- MnPd12Bi3 (space group P4/mmm): r2SCAN (remark: the magnetic order is undecided) magnetic moment per atom 0.31 μ_B/atom
- indium disilicate (space group P21/c): r2SCAN r2SCAN work of adhesion to Ag(001) 0.66 J m⁻², r2SCAN interface energy with Ag(001) 1.42 J m⁻², ratio of work of adhesion to work of cohesion for the interface with Ag(001) (DFT-r2SCAN) 0.33
- Fr2NiI4 (space group P21/m): r2SCAN+U+rVV10 absolute local spin moment on Ni including SOC 1.58 μB
- C9H3BCl4F2N2 (space group P-1): r2SCAN+rVV10 mean atomic volume 13.3 Å³ per atom [lab value: volume 13.74 Å³/atom (90 K, diffraction)]